Simulation summary

compound & space group & expt. & method & remark & result \\
\hline
cubic MnPd & Pm-3m, No. 221 & MnPd (P4/mmm): ordered moment 4.4 μB (for Mn, neutron diffraction) & B3LYP & - & spin magnetic moment of Mn 4.35 μ_B \\
Heusler MnRu2Si & Fm-3m, No. 225 & - & BEEF-vdW & - & spin magnetic moment of Mn 3.04 μ_B \\
MnPSe3 & R-3 & ordered moment 3.6 μB (for Mn, 1.5 K, neutron powder diffraction) & HSEsol & - & spin magnetic moment of Mn 4.47 μ_B \\
cubic MnO4V2 & - & ordered moment 4.2 μB (for Mn, roughly, at 5 K, by neutron diffraction, on a powder), ordered moment 1.3 μB (for V, roughly, at 5 K, by neutron diffraction, on a powder) & HSE06+D3 & D3 may have made this false & spin magnetic moment of Mn 3.99 μ_B; spin magnetic moment of V 1.54 μ_B \\